Q: What does DFT-PBEsol give for tetragonal SrGaAlS4 [P4/nbm, No. 125]?
A: The lowest optical phonon at the zone centre (negative if imaginary) is 58.14 cm⁻¹, the mean electronic relative permittivity is 5.210, the long-wavelength refractive index (mean over directions) is 2.283 and the birefringence (extraordinary less ordinary index) is 0.202.

Task: estimate the r2SCAN+rVV10 result for ulexite (NaCaB5O6(OH)6·5H2O).
Answer: bulk over shear modulus 2.24, longitudinal sound speed 5.85 km/s, transverse sound speed 3.10 km/s, mean sound speed 3.46 km/s, Debye temperature 511 K and minimum lattice thermal conductivity 1.6 W/(m K)

Q: What does Boltzmann equation in r2SCAN+rVV10 give for trigonal ZrTeS [P3m1, No. 156] (remark: without scattering by electrons)?
A: The ratio of the lattice thermal conductivity in r2SCAN with dispersion forces at 300 K in the best direction to that in the worst is 6.36, the lattice thermal conductivity in its worst direction at 300 K by the Boltzmann equation in r2SCAN is 1.91 W/(m K) and the mean lattice thermal conductivity at 300 K by the Boltzmann equation in r2SCAN is 8.74 W/(m K).

Task: estimate the DFT-HSE06 result for trigonal Hf2Ru [P-3m1, No. 164].
Answer: lowest optical phonon at the zone centre (negative if imaginary) 77.25 cm⁻¹

Task: estimate the DFT-r2SCAN result for tetragonal SrHg2In2 [I4/mmm, No. 139].
Answer: computed band gap with spin-orbit coupling 0.00 eV

Task: estimate the DFT-r2SCAN result for orthorhombic CaIrB [Cmce, No. 64].
Answer: density 7.49 g/cm³

Q: What does DFT-r2SCAN give for RuAl [P42/mmc]?
A: The density of states within about 0.2 eV of the Fermi level is 1.021 states/eV per atom.

Q: What does DFT-r2SCAN give for Rh4CuGa3 [Pmmm]?
A: The colour CIELAB (L*) is 77, the colour CIELAB (a*) is 2, the colour CIELAB (b*) is 2 and the colour CIELAB (C*) is 3.

Q: What does DFT-PBEsol give for AuAg2SnBi [P3m1]?
A: The density of states within about 0.2 eV of the Fermi level is 0.455 states/eV per atom, the elastic constant C11 is 72.60 GPa, the elastic constant C12 is 62.31 GPa, the elastic constant C13 is 70.94 GPa, the elastic constant C33 is 93.43 GPa and the elastic constant C44 is 38.71 GPa.

Task: estimate the r2SCAN+rVV10 result for cubic ordered Mg0.25Cd0.75S [P-43m, No. 215].
Answer: elastic constant (C11) 74.4 GPa, elastic constant (C12) 56.3 GPa and elastic constant (C44) 25.9 GPa

Task: estimate the DFT-r2SCAN result for orthorhombic Al3P2As [Pmm2, No. 25] (remark: without LO-TO splitting).
Answer: top optical phonon 456 cm⁻¹

Task: estimate the DFT-r2SCAN result for orthorhombic CuSeO3 (cupric selenite) [Pbca, No. 61].
Answer: net moment 0.0 μB per atom
Experimentally, CuSeO3 (Pnma) has a saturation moment per atom of 0.14 μB (powder, magnetometry).

Q: What does DFT-HSE06 give for YAg3Ni4O12 [Im-3]?
A: The computed gap of one spin is 2.94 eV.

Q: What does r2SCAN+D3(BJ)-ATM give for trigonal In6NP2As3 [P3m1, No. 156] ((0001) in-plane biaxial strain of -1%)?
A: The computed band gap is 0.0 eV.

Task: estimate the rVV10 result for GeH3BCl5NSi [P21/m].
Answer: computed band gap 4.7 eV

Task: estimate the DFT-r2SCAN result for rhombohedral Nb2Ru3Si2 [R3m, No. 160].
Answer: electron mass (in the ab plane) 0.33 m_e and electron mass (along c) 0.25 m_e